Simulation summary

Task: estimate the DFT (PBEsol) result for cubic LiH (lithium hydride) (Fm-3m) (at 10 GPa).
Answer: direction-averaged CLTE at 300 K 12.49 10⁻⁶/K, thermodynamic Grüneisen parameter γth at 300 K 0.915, Cp at 300 K 22.42 J/(mol K) and entropy S at T = 298.15 K 13.384 J/(mol K)
In the lab, LiH (Fm-3m) at ambient pressure shows a heat capacity of 27.9 J/(mol K) (298.15 K) and a standard entropy of 20 J/(mol K) (298.15 K, evaluated compilation). In the lab, LiH (NaCl type, Fm-3m) at ambient pressure shows a linear thermal expansion coefficient of 36.1 10⁻⁶/K (293 K, true coefficient, dilatometry).